Experimentally, YVO4 (I41/amd) has a thermal conductivity of 7 W/(m K) (single crystal, along a, undoped, approximate literature average). Experimentally, YVO4 (I41/amd) at ambient pressure has a thermal conductivity of 8.9 W/(m K) (in the basal plane, 295 K, quasi-one-dimensional flash method) and a thermal conductivity of 12.1 W/(m K) (along c, 295 K, quasi-one-dimensional flash method). zircon-type yttrium orthovanadate (at 1.5 GPa) was studied in r2SCAN meta-GGA, where its frequency of the lowest Γ-point optical mode (negative values denote imaginary frequencies) equals 82.75 cm-1, its lattice thermal conductivity at 300 K, averaged over x, y and z equals 9.639 W/m·K, its in-plane (⊥ c) lattice thermal conductivity at 300 K equals 8.623 W/m·K, its κph ∥ c at 300 K equals 11.67 W/m·K and its isotropic average of the lattice thermal conductivity tensor at 300 K in the absence of isotopic disorder equals 9.649 W/m·K.
Within r2SCAN meta-GGA, Gd₆Co₂Al (No. 71) is found to have an average partial charge on gadolinium by Bader partitioning of 0.87 e, an average partial charge on cobalt by Bader partitioning of -1.67 e and an average partial charge on aluminum by Bader partitioning of -1.86 e.
WOsIr (No. 141) was studied in DFT (PBEsol), where its elastic shear modulus equals 212 GPa and its modulus of elasticity equals 536 GPa.
In experiments on CdO (cubic, Fm-3m), the formation enthalpy is -60.86 kcal/mol (298 K). cadmium oxide (No. 194) was studied in r2SCAN meta-GGA, where its formation energy equals -1.21 eV per atom.
LiTaTeO6 (R3) was studied in DD-RSH-CAM with spin-orbit coupling, where its calculated band gap equals 5.67 eV.
Rb3Ta3W13S32 (P-6m2) was studied in r2SCAN+rVV10, where its formation energy equals -1.06 eV per atom.
Within r2SCAN meta-GGA, V₂PdPt (No. 123) is found to have a 400–700 nm absorption cross section per volume of a sphere in water in the small-particle limit of 10 μm²/μm³ and a 700–1350 nm absorption cross section per volume of a sphere in water in the small-particle limit of 4.1 μm²/μm³.
Y₃Zn₂In (No. 123) was studied in HSE06 hybrid DFT, where its density of states within about 0.4 eV of the Fermi energy equals 0.559 states/eV per atom.